Experiments find that K2ReF6 (P-3m1, Z = 1, X-ray diffraction) has a conventional cell volume of 138 Å³.
Experiment gives HoTl (Pm-3m, 2 atoms per cell, diffraction) a conventional cell volume of 51.48 Å³.
Experiments find that Ba8Au6Ge40 (clathrate type I, Pm-3n, Z = 1, 298 K) has a conventional cell volume of 1259 Å³.
Experiments find that TiO2 (I41/amd, Z = 4, powder X-ray diffraction) has a conventional cell volume of 136.8 Å³.
Experiments find that Gd2Mo2O7 (cubic pyrochlore, Fd-3m, 88 atoms per cell, powder, 300 K, X-ray diffraction) has a conventional cell volume of 1114 Å³.
Experiments find that YPtSn (Fe2P type, P-62m, 9 atoms per cell) has a conventional cell volume of 191 Å³.
Experiment gives ZrSnTe (P4/nmm, 6 atoms per cell, single crystal, 296 K, single-crystal X-ray diffraction) a conventional cell volume of 143.5 Å³.
Experiment gives Rb (Im-3m, 2 atoms per cell, 77 K, diffraction) a conventional cell volume of 176.3 Å³.
Experiments find that LaAs (Fm-3m, 8 atoms per cell, diffraction) has a conventional cell volume of 232.7 Å³.
Experiment gives Hg2F2 (D3_1 type, I4/mmm, Z = 2) a conventional cell volume of 146.8 Å³.
Experiment gives BeNi (CsCl type, Pm-3m, Z = 1, 50.2 at.% Be) a conventional cell volume of 17.98 Å³.
Experiment gives ScAg (Pm-3m, Z = 1, experimental lattice constant quoted from earlier work) a conventional cell volume of 39.72 Å³.